PET-OMAD-S (machine-learned potential) gives CaTl3 (No. 221) a ΔEf of -0.29 eV atom⁻¹.
RPBE predicts that PtCu2Al (No. 164) has a ΔEf of -0.16 eV atom⁻¹.
r²SCAN+rVV10 predicts that CsCd4AsS3 (No. 156) has a density of 5.10 g/cm3, a formation energy ΔEcp relative to the most competing phases of 44 meV per atom and a cohesive energy of 2.75 eV atom⁻¹.
VASP (PBEsol with hybrid band edges) gives As- and S-doped ZnTe (N_As = 10^19.42 cm⁻³, N_S = 10^20.7 cm⁻³, T_growth = 1000 °C, anion share = 0.37) a log₁₀ of the free-hole density nh in cm⁻³ of 19.41, an acceptor level above the valence band maximum of 0.0495 eV, a log10 of the compensating charge density in cm⁻³ of 17.86 and a supersaturation Δμ of -0.0169 eV.
r²SCAN+rVV10 gives NaSnBr3 (sodium tin bromide) (No. 173) a ΔEf of -1.17 eV atom⁻¹.
r²SCAN+rVV10 predicts that Ra2Ca2Bi2O (I4/mmm) has a density of 7.03 g/cm3, a formation energy ΔEcp relative to the most competing phases of -8 meV per atom and a cohesive energy of 3.96 eV atom⁻¹.
r2SCAN gives Pt2ZnAl (No. 123) a density of 14.05 g/cm3, a formation energy ΔEcp relative to the most competing phases of 11 meV per atom, a cohesive energy of 4.97 eV atom⁻¹ and a DOS at the Fermi level of 0.22 per eV per atom.
r2SCAN gives HfMoC (No. 156) an average volume per atom of 14.1 Å3/atom.
Measurements on unstrained LaCl3 (P63/m) find a band gap of 7.0 eV. HSE06 predicts that hexagonal lanthanum chloride ((0001) biaxial strain, ε = -1.5%) has a calculated smallest valence-to-conduction band gap at the same k-point of 5.840 eV.
HSE06 predicts that Re3BeAlSi4 (No. 8) has a calculated energy gap of 0.57 eV.
r2SCAN gives YCo3Si (No. 99) (nonmagnetic calculation) a density of 6.91 g/cm3, a cohesive energy of 4.78 eV atom⁻¹ and a DOS at the Fermi level of 1.34 per eV per atom.
PBEsol predicts that GeSiC2 (P-4m2) (+1% uniaxial strain along [001]) has an average volume per atom of 11.1 Å3/atom.
r2SCAN predicts that Cu2ZnGa (Pnma) (wavelength: 633, thickness: 10) has a minimum plasma energy over polarizations of 7.51 eV, a ratio of the second-largest to the largest principal plasma energy of 0.97, a reflectance at 633 nm of 51 %, a −ε1/ε2 at 633 nm of 0.00, a CIE L* of 82 and an a* of -5.
Measurements on YC2 (I4/mmm) find a formation enthalpy of -26 kcal/mol (298.15 K). r2SCAN predicts that YC2 (C2/m) has a ΔEf of -0.37 eV atom⁻¹.
optB88-vdW predicts that HfSiC2 (P3m1) has an average volume per atom of 13.2 Å3/atom.
r2SCAN predicts that LaPd2Si (No. 62) has a root mean square Fermi velocity of 3.12 10⁵ m/s.
DD-RSH-CAM with spin-orbit coupling gives chalcopyrite silver aluminium selenide an offset of the lowest direct gap above the band gap calculated with DD-RSH-CAM of 0.00 eV.
PBE gives Re7B3 (No. 186) a magnetic moment per atom of 0.00 Bohr magnetons per atom.
r²SCAN+D4 gives SbSeOF7 (No. 2) a ΔEf of -2.00 eV atom⁻¹.
B3LYP predicts that Si-site Fe in ordered Ge0.5Si0.5O2 (No. 65) (1/4 substitution) has a calculated maximum bandgap in the neighbourhood of the Fermi energy of 2.244 eV, a calculated energy gap between occupied and unoccupied states of 2.244 eV, a net μ_spin per cell of 2 μB and a highest spin magnetic moment among all atomic sites of 1.817 μB.
PBEsol gives Sr3HfTi2O9 (Cmmm) (+1% biaxial strain in the (001) plane) a CBM effective mass of 0.64 m_e.
r2SCAN predicts that CeCoC2 (Amm2) has an average volume per atom of 12.7 Å3/atom.
PBE gives ordered LaGa0.5In0.5O3 (No. 148) (remark: without LO-TO splitting) a maximum zone-center phonon frequency (no LO-TO splitting) of 624 cm-1.
r²SCAN+D4 gives AuCN (gold cyanide) (No. 183) an average volume per atom of 16.6 Å3/atom.